We ran r2SCAN on Co4Cu3 in I4/mmm and found that its mean atomic volume is 11.2 A^3/atom.
We ran r²SCAN+D3(BJ) on monoclinic Hf2NbTe6 (hafnium niobium telluride) in C2/m and found that its mean atomic volume is 30.0 A^3/atom.
We ran optB86b-vdW on AuBe5-type ZrNi5 in F-43m and found that its mean atomic volume is 12.3 A^3/atom.
When tetragonal TiGe2N4 in P4122 is calculated with r2SCAN, the mean atomic volume is 10.2 A^3/atom.
We ran HSE06 on orthorhombic Ga3NP2 in C222 and found that its mean atomic volume is 17.0 A^3/atom.
We ran B3LYP on A15 V3Sn and found that its mean atomic volume is 16.8 A^3/atom. Experimentally, it has a volume of 15.23 Å³/atom (diffraction).
When rhombohedral Mg2HfTiO6 (magnesium hafnium titanium oxide) in R3 (+1.5% uniaxial strain parallel to [0001]) is calculated with r²SCAN-L, the mean atomic volume is 10.8 A^3/atom.
When InAlTe3 in P21/c is calculated with r²SCAN+rVV10, the mean atomic volume is 33.9 A^3/atom.